DFT results

Compound; Symmetry; Case; measured; Functional; Remark; Result
CsNi3Sn5; No. 191; compare: unasked; -; DFT (LDA); -; "volume in the local-density approximation 24.18 Å³/atom; E_f (LDA) -0.269 eV/atom"
CoTa2O6; P42/mnm; -; -; r²SCAN+U; -; "current spin polarization along the optimal direction 0.0 %; max. AM spin splitting 0.00 eV; average altermagnetic (AM) splitting of opposite-spin bands 0.000 eV; energy of the lowest non-altermagnetic order relative to the lowest altermagnetic order -3.3 meV per magnetic atom"
HfPdSi; No. 62; zirconium atom occupying a hafnium lattice site (Zr(Hf)), x_Zr = 25%; -; DFT-PBEsol; -; "cell length a 6.546 Å; cell parameter along the b axis 3.848 Å; lattice constant c 7.536 Å; average distance from the dopant site to its 15 nearest neighbors 3.032 Å; relative variation of the volume per atom 0.569 %"
B1 NaBr; -; -; volume = 26.64 Å³/atom (diffraction); DFT-PBEsol; -; V/N 25.9 Å³/atom
TiTaNb2; No. 99; -; -; PET-OMat-S (machine-learned potential); -; formation energy 0.05 eV/atom
HgPtSeS; No. 4; -; -; r²SCAN+rVV10; -; "ρ 9.68 g/cm³; energy relative to the most stable decomposition products 52 meV per atom; energy of cohesion 3.50 eV/atom"
PdNiSi2; No. 31; ε = +1% along [001], all other strain components zero; -; DFT-PBEsol; -; "E_strain 0.985 meV per atom; uniaxial stress σ (positive in tension) 2.389 GPa"
CdS; No. 36; -; "CdS (P63mc): shear modulus = 15 GPa, Young's modulus = 45 GPa, Poisson's ratio = 0.38, longitudinal speed of sound = 4.5 km/s (single crystal, 300 K, piezoelectrically active mode), transverse speed of sound = 1.79 km/s, Debye temperature = 216 K (calorimetric, low-temperature limit, T = 0; Mn impurity present)"; DFT-PBEsol; -; "GH 17.10 GPa; Young's modulus (Voigt–Reuss–Hill average) 46.95 GPa; VRH Poisson's ratio 0.373; vL (polycrystal) 4.180 km/s; transverse elastic wave velocity in the polycrystal 1.881 km/s; Debye temperature from elastic wave velocities 216.5 K"
rock-salt SrS; No. 225; at a pressure of 2 GPa; SrS (Fm-3m) at ambient pressure: volume = 27.26 Å³/atom (diffraction); DFT-PBE; -; V/N 26.7 Å³/atom
SrCoSi; No. 129; -; -; r²SCAN+rVV10; -; "E_exfol 56.3 meV/Å^2; non-dispersion part of the exfoliation energy 46.2 meV/Å^2"
SnTaS2; No. 194; -; density = 7.31 g/cm³ (density from cell, neutron powder diffraction); DFT-r2SCAN; -; "ρ 7.18 g/cm³; energy relative to the most stable decomposition products 5 meV per atom; density of states at the Fermi level 0.27 per eV per atom"
Rb2PtC2; P-3m1; -; highest zone-centre phonon = 1833 cm⁻¹ (powder, Raman); DFT-PBEsol; without LO-TO splitting; highest Γ-point phonon frequency 1791 cm-1
ZnSi2O5; No. 67; -; -; DFT-r2SCAN; -; V/N 14.7 Å³/atom
Zr2Ni; I4/mcm; -; -; DFT-r2SCAN; -; intrinsic resistivity at 300 K 83.8 μΩ·cm
CsSrBi; No. 62; -; -; DFT-HSE06; -; computed minimum direct band gap 1.50 eV
LuSBr; No. 59; -; -; r²SCAN with independent particles and HSE06's gap, where absorption reaches 1 per μm; 0.61 eV above the gap; absorption onset (α = 1 μm⁻¹) 4.51 eV